DFT results

Compound; Symmetry; System; Functional; Remark; Result; observed
Cu2Ga2STe3; C2; [100]–[010] shear strain: +3.6%; PET-OMat-S+D3(BJ) (machine-learned potential); -; lowest zone-center optical phonon frequency (negative if imaginary) 52.66 cm^-1; -
Sb2SnTe4; R-3m; -0.75% axial strain in the [1-100] direction; r2SCAN+rVV10; -; atomic volume 33 Å³/atom; unstrained Sb2SnTe4 (R-3m): volume = 31.94 Å³/atom (diffraction)
high-pressure orthorhombic iron tetraphosphide; -; T/K = 600; r²SCAN; -; "third-order anharmonic force in classically sampled thermal configurations as a percent of the harmonic force 17; percent 4-phonon contribution to τ⁻¹ of heat-carrying phonons 7; percent of lattice heat conduction due to interband phonon tunneling 1"; -
Na3FeF6; P21/c; neutral Fe vacancy, 40-atom cell; vdW-DF2; -; "M_tot per cell 6 Bohr magnetons; largest single-site spin moment (m_max) 1.670 Bohr magnetons"; -
CsCuPo; C2/m; -; r2SCAN shifted to the HSE06 gap+SOC; -; "n (λ = 589 nm, E at 32° to c) 2.38; refractive index at 589 nm for light polarized along b 3.02; n(589 nm) at 45° from the a axis 3.03"; -
O6TiV2; P42/mnm; -; r2SCAN+U; -; formation energy per atom -2.7 eV/atom; -
57SnO2–21.8ZnO–17.6MgO–3.6In2O3 glass (mol%); -; -; r2SCAN with HSE06's shift; a learned potential made the glass; optical constant n at 633 nm 2.013; -
Al2Co4CrV; R-3m; -; PBEsol+DMFT; -; "maximum PM-phase persistent d-shell moment 2.781 Bohr magnetons; largest instantaneous d-electron local moment 3.190 Bohr magnetons"; -
AgF4Mg; P21/c; -; r²SCAN; -; "average Bader volume per Ag atom 15.1 Å3; average Bader volume per Mg atom 4.5 Å3; average Bader volume per F atom 13.8 Å3"; -
Au8InSn2; C2/m; (001)-plane biaxial strain: -0.75%; HISS; -; mean density of states in a window of roughly ±0.4 eV centred on EF 0.258 states/eV per atom; -
BaClNO3; Pnma; K replacing Ba, chemical potential limit: equilibrium with host decomposition phases; r2SCAN with HSE06 band edges; further charges may be stable; defect formation energy at mid-gap 1.08 eV; -
BaIn7Sn5; Imm2; -; r²SCAN; -; formation energy per atom -0.1 eV/atom; -
gallium mononitride; P42/mnm; -; r²SCAN; -; "elastic modulus c11 276 GPa; elastic modulus c12 126 GPa; elastic modulus c13 121 GPa; elastic modulus c33 389 GPa; elastic modulus c44 90.9 GPa; elastic modulus c66 103 GPa"; -
tripotassium hexafluorogallate; P21/c; -; r²SCAN; -; "E above hull 0.0 meV per atom; energy of cohesion 4.13 eV/atom; density ρ 3.10 g/cm³"; -
AgF6Ge; P-1; T/K = 300; r²SCAN; -; "third-order anharmonic force in classically sampled thermal configurations as a percent of the harmonic force 18; percent 4-phonon contribution to τ⁻¹ of heat-carrying phonons 21; percent of lattice heat conduction due to interband phonon tunneling 9"; -
Er2HfS5; Pnma; Nb replacing Hf; r2SCAN with HSE06 band edges; -; emission bandwidth at room temperature for hole capture by a center of charge 0 0.28 eV; -
MoTi2Zn; P4/mmm; -; r²SCAN; -; "average Bader volume per Ti atom 11.2 Å3; average Bader volume per Mo atom 21.4 Å3; average Bader volume per Zn atom 19.0 Å3"; -
fluorite-type neptunium dihydride; -; (111) surface, top layer H, then Np; r²SCAN; -; mean in-plane tensile surface stress 0.2 N/m; -
aluminium oxide; Pbcn; T/K = 300; r²SCAN; -; "phonon frequency at which cumulative κ_lat reaches 50% of the total 163 cm^-1; phonon frequency at which cumulative κ_lat reaches 90% of the total 400 cm^-1"; -
NiO8S2; R3; -; r2SCAN+U; -; electron effective mass m* 10.00 m_0; -
CuNiV4O12; C2; -; r2SCAN+U and HSE06; signs depend on the cell's orientation; "piezoelectric stress coefficient e14 -0.03 C/m2; piezoelectric stress coefficient e16 0.00 C/m2; piezoelectric stress coefficient e21 -0.02 C/m2; piezoelectric stress coefficient e22 0.09 C/m2; piezoelectric stress coefficient e23 0.05 C/m2; piezoelectric stress coefficient e25 -0.03 C/m2"; -
zinc aluminate spinel; -; H interstitial; HSE06; -; "trap level Et − Ev (+/-) 4.55 eV; trap depth Ec − Et (+/-) 1.44 eV"; -
Ac2SnTe; I41/amd; (105) surface; r²SCAN; -; E_surf 0.7 J/m2; -
La2TiWS6; P4/mcc; -; r2SCAN+rVV10; -; atomic volume 21 Å³/atom; -
MgO2Sn; Fmm2; neutral Sn vacancy defect (site 2 of 2), 36-atom supercell; PBEsol; -; "calculated widest band gap in the vicinity of the Fermi level 1.641 eV; calculated energy gap between occupied and unoccupied states 0.109 eV"; -
Pd7CuP2; I4/mmm; -; r²SCAN; -; "Vzz(Cu) 0.41 ×10²¹ V/m²; η of the EFG at Cu 0.00; magnitude of CQ(Cu) 2.20 MHz; highest ν_NQR(Cu) 1.10 MHz; Vzz(P) -0.01 ×10²¹ V/m²"; -
Ba2LaNbO6; Pn-3; -; r²SCAN; -; "n-type DOS effective mass 1.6 m_0; effective density of states for electrons at room temperature 4.9e+19 cm^-3; energy separation between the two lowest conduction bands 0.00 eV; hole mass 4.1 m_0; m*_DOS,h 9.9 m_0; 300 K effective density of valence-band states NV 7.8e+20 cm^-3"; -
PbAs2O6; P-31m; electrons; HSE06+SOC; -; "Seebeck coefficient (1e+18 cm⁻³ doping, 900 K) -512 μV K⁻¹; Seebeck coefficient (1e+19 cm⁻³ doping, 900 K) -316 μV K⁻¹; Seebeck coefficient (1e+20 cm⁻³ doping, 900 K) -140 μV K⁻¹"; -
AgCrF6; P-1; -; r2SCAN+U+rVV10; -; formation energy per atom -2.1 eV/atom; -
hafnium diphosphide; Pnma; electron carriers; r2SCAN+SOC; The undoped crystal's own electrons and holes change the coefficient by 10 μV/K or more up to 10²¹ per cm³ at 300 K, up to 10²¹ at 600 K and up to 10²¹ at 900 K, and the second set's often at heavier doping and lower temperature too. Those values hang on the overlap, and on giving electrons and holes the same relaxation time. r2SCAN can close a real gap. HSE06 gives these bands no gap; "Seebeck coefficient (1e+18 cm⁻³ doping, 300 K) 0 μV K⁻¹; Seebeck coefficient (1e+19 cm⁻³ doping, 300 K) 0 μV K⁻¹; Seebeck coefficient (1e+20 cm⁻³ doping, 300 K) 0 μV K⁻¹; Seebeck coefficient (1e+21 cm⁻³ doping, 300 K) -8 μV K⁻¹"; -
skutterudite cobalt triantimonide; -; -; r²SCAN; -; "root-mean-square displacement of Co along one axis at 298 K 0.064 angstrom; root-mean-square displacement of Sb along one axis at 298 K 0.073 angstrom"; -
BiSc2IrO8; Cmmm; -; r2SCAN and HSE06; -; "ion-clamped dielectric constant 6.18; phonon contribution to the static permittivity 15.1; refraction index 2.49; birefringence magnitude 0.645; sub-bandgap reflectance 0.182; electronic polarizability αe 22.2 Å³ per formula unit"; -